intermetallic Hf$_{2}$WRu [P4/mmm] / PBEsol / minimum optical phonon frequency ω$_{min}$ at the Γ point (imaginary modes negative) 105.0 1/cm / basal-plane resistivity due to electron-phonon scattering at 300 K 9.122 μΩ cm / phonon-limited resistivity along the c axis at 300 K 10.77 μΩ cm / electron-phonon coupling constant λ 0.413 / electron mean free path λ (300 K) 8.686 nm
InGaTe [P3m1], +2% uniaxial strain along [0001] / PBEsol / minimum optical phonon frequency ω$_{min}$ at the Γ point (imaginary modes negative) 73.02 1/cm
Li$_{2}$BaCdSb$_{2}$ (lithium barium cadmium antimonide) [C2/m] / PET-OMAD-S+D3(BJ) (machine-learned potential) / minimum optical phonon frequency ω$_{min}$ at the Γ point (imaginary modes negative) 71.21 1/cm
Rb2Li2ThO4 [C2/m] / r2SCAN / minimum optical phonon frequency ω$_{min}$ at the Γ point (imaginary modes negative) 44.94 1/cm / average high-frequency dielectric constant 3.211 / static refractive index n(0) averaged over directions 1.792
PbMgSnTe$_{3}$ (lead magnesium tin telluride) [Imm2] / MACE-MPA-0 (machine-learned potential) / minimum optical phonon frequency ω$_{min}$ at the Γ point (imaginary modes negative) -44.35 1/cm
In$_{2}$Ga$_{2}$AlAs$_{5}$ (indium gallium aluminum arsenide) [I$\bar{4}$m2], +1.6% biaxial strain parallel to (001) / HSE06 / minimum optical phonon frequency ω$_{min}$ at the Γ point (imaginary modes negative) 51.48 1/cm
K$_{2}$TlInCl$_{8}$ (potassium thallium indium chloride) [I$\bar{4}$], external pressure of 2 GPa / PBEsol / minimum optical phonon frequency ω$_{min}$ at the Γ point (imaginary modes negative) 35.88 1/cm / average high-frequency dielectric constant 3.231 / static refractive index n(0) averaged over directions 1.797 / birefringence (n$_{e}$ − n$_{o}$) -0.011
Si$_{4}$CGe$_{3}$ [Amm2] / GFN1-xTB (tight binding) / minimum optical phonon frequency ω$_{min}$ at the Γ point (imaginary modes negative) -67.18 1/cm
intermetallic Ta$_{2}$W$_{2}$Ag [I4/mmm], in the Ta$_{2}$W$_{2}$Ru lattice / vdW-DF2 / minimum optical phonon frequency ω$_{min}$ at the Γ point (imaginary modes negative) 97.85 1/cm
NbW4Mo [C2/m], -3% uniaxial strain along [010] / PBEsol / minimum optical phonon frequency ω$_{min}$ at the Γ point (imaginary modes negative) 141.3 1/cm
In2AlGaSe4 [I-42m], on the lattice of In2AlGaTe4 / HSE06 / minimum optical phonon frequency ω$_{min}$ at the Γ point (imaginary modes negative) -48.14 1/cm
intermetallic CrAl$_{4}$ [Im$\bar{3}$m] / r2SCAN / minimum optical phonon frequency ω$_{min}$ at the Γ point (imaginary modes negative) 46.35 1/cm
intermetallic Zn$_{2}$Al [Cmmm] / PBEsol / minimum optical phonon frequency ω$_{min}$ at the Γ point (imaginary modes negative) 92.78 1/cm
YVO$_{4}$ (yttrium vanadium oxide) [I4$_{1}$/amd] / PBEsol / minimum optical phonon frequency ω$_{min}$ at the Γ point (imaginary modes negative) 87.87 1/cm / directionally averaged lattice thermal conductivity κ$_{L}$ at 300 K 8.233 W m⁻¹ K⁻¹ / basal-plane (⊥ c) lattice thermal conductivity at T = 300 K 7.202 W m⁻¹ K⁻¹ / lattice thermal conductivity in the c direction at 300 K 10.29 W m⁻¹ K⁻¹ / isotropic average of the lattice thermal conductivity tensor at 300 K in the absence of isotopic disorder 8.241 W m⁻¹ K⁻¹; vs lab value: thermal conductivity = 8.9 W/(m K) (in the basal plane, 295 K, quasi-one-dimensional flash method), thermal conductivity = 9.5 W/(m K) (single crystal, along c, undoped, approximate literature average)
Ga5As3Sb2 [Imm2] / PBEsol / minimum optical phonon frequency ω$_{min}$ at the Γ point (imaginary modes negative) 47.61 1/cm / directionally averaged lattice thermal conductivity κ$_{L}$ at 300 K 15.69 W m⁻¹ K⁻¹ / isotropic average of the lattice thermal conductivity tensor at 300 K in the absence of isotopic disorder 15.91 W m⁻¹ K⁻¹
ordered In$_{0.8}$Ga$_{0.2}$As [I$\bar{4}$] / PBEsol / minimum optical phonon frequency ω$_{min}$ at the Γ point (imaginary modes negative) 60.12 1/cm